As5Li11Si6Te22 (C2) / HSE06 / computed minimum direct band gap 1.64 eV
Br6Ca2InRb (Pmn2_1) / HSE06 / computed minimum direct band gap 4.44 eV
Al2S2Te (Cmc2_1) / HSEsol / computed minimum direct band gap 3.09 eV / ρ_calc 3.26 g/cc / signed distance to the hull of all other phases (positive above) 56 meV per atom
Ag2CsNaTe2 (P-6m2) / HSE06 / computed minimum direct band gap 1.07 eV
Be(OH)F (Ima2) / HSE06 / computed minimum direct band gap 7.83 eV
CsMgFeS3 (Ama2) / r²SCAN+rVV10 / computed minimum direct band gap 1.08 eV
Tl2SrO2 (P-3m1) / HSE06 / computed minimum direct band gap 2.65 eV
HfKLaO4 (P4/nmm) / HSE06 / computed minimum direct band gap 5.11 eV
BaCO3 (barium carbonate) (I4_1) / HSE06 / computed minimum direct band gap 5.41 eV / ρ_calc 4.30 g/cc [expt.: BaCO3 (Pnma): density = 4.3 g/cm³ (synthetic)]
NaBiTi2O6 (R3) / HSE06 / computed minimum direct band gap 4.08 eV [expt.: NaBiTi2O6 (alloy, R3c): band gap = 3.26 eV (diffuse reflectance)]
AgCuI2 (I-42d) / HSE06 / computed minimum direct band gap 2.42 eV
BiFHfO3 (Pc) / HSE06 / computed minimum direct band gap 4.39 eV / ρ_calc 8.90 g/cc / signed distance to the hull of all other phases (positive above) 65 meV per atom
AgAlGeSe4 (I-4) / HSE06 / computed minimum direct band gap 2.59 eV
Ba3O9Pa2Sr (P-3m1) / HSE06 / computed minimum direct band gap 5.29 eV
CuGaN4Si2 (I-4) / r²SCANh / computed minimum direct band gap 3.33 eV / ρ_calc 5.11 g/cc / signed distance to the hull of all other phases (positive above) 79 meV per atom
ordered Hf0.5Ti0.5O2 (P-4m2) / r²SCAN / computed minimum direct band gap 2.84 eV
As4MgMn4Zn (I-42m) / HSE06 / computed minimum direct band gap 1.61 eV
GaSe (gallium(II) selenide) (R3m) / HSE06 / computed minimum direct band gap 2.29 eV / ρ_calc 4.44 g/cc / signed distance to the hull of all other phases (positive above) -113 meV per atom [expt.: band gap = 2.1 eV (Photoluminescence); GaSe (hexagonal, P63/mmc): density = 5.03 g/cm³]
Sb2O5 (diantimony pentoxide) (C2/c) / r²SCAN / computed minimum direct band gap 1.40 eV
SrF2 (strontium difluoride) (Pnma) / HSE06 / computed minimum direct band gap 9.30 eV / ρ_calc 4.65 g/cc / signed distance to the hull of all other phases (positive above) 47 meV per atom [expt.: SrF2 (Fm-3m): density = 4.24 g/cm³ (293 K)]
Cl6SeTl2 (Fm-3m) / HSE06 / computed minimum direct band gap 3.28 eV
MgO6Sr2U (P2_1/c) / r²SCAN / computed minimum direct band gap 2.38 eV
B3Li2N3Te (P321) / HSE06 / computed minimum direct band gap 3.38 eV
Ca2H4SrTe (P3m1) / HSE06 / computed minimum direct band gap 2.09 eV
Zn4TeCl6 (F-43m) / r²SCAN+rVV10 / computed minimum direct band gap 3.90 eV
RaPb2F6 (Immm) / HSE06 / computed minimum direct band gap 6.26 eV / ρ_calc 7.36 g/cc / signed distance to the hull of all other phases (positive above) 12 meV per atom
Hg3N2O8 (R-3m) / HSE06 / computed minimum direct band gap 2.86 eV / computed band gap with SOC 2.65 eV
defect chalcopyrite cadmium gallium telluride / HSE06 / computed minimum direct band gap 2.01 eV
CsK2Sb (Fm-3m) / r²SCAN+rVV10 / computed minimum direct band gap 1.71 eV [expt.: band gap = 1.0 eV]
BCl2H4K3 (I-4m2) / HSE06 / computed minimum direct band gap 6.86 eV
tetragonal BiLaOS2 / HSE06+D3 / computed minimum direct band gap 1.18 eV / ρ_calc 6.51 g/cc / signed distance to the hull of all other phases (positive above) 9 meV per atom [expt.: band gap = 1.1 eV (layered BiS2-type, ceramic, 300 K, ultraviolet photoemission)]
alpha-KNO3 (Pnma) / HSE06 / computed minimum direct band gap 5.00 eV